DFT results

With r2SCAN+rVV10, we obtain for LiSrBi in F-43m a bulk modulus of 26 GPa.
Calculations on RbY2CuS4 in Cmcm with r2SCAN+rVV10 yield a bulk modulus of 61 GPa.
With PET-OMAD-S (machine-learned potential), we obtain for Ru3Ni in P-6m2 a bulk modulus of 290 GPa.
With PBEsol, we obtain for 1T-NbTe₂ in P-3m1, no. 164 a bulk modulus of 41 GPa.
Calculations on rock-salt YS in Fm-3m with PBE yield a bulk modulus of 95 GPa. In experiments on it, the bulk modulus is 93 GPa (powder, high-pressure energy-dispersive XRD).
Calculations on Hf₃CoCu₂Al₃ in P-62m, no. 189 with r2SCAN yield a bulk modulus of 148 GPa.
With PBEsol, we obtain for AlBAs2 in P-4m2 a bulk modulus of 96 GPa.
Calculations on Cs₂RbI₃ in P-3m1, no. 164 with PBEsol yield a bulk modulus of 13 GPa.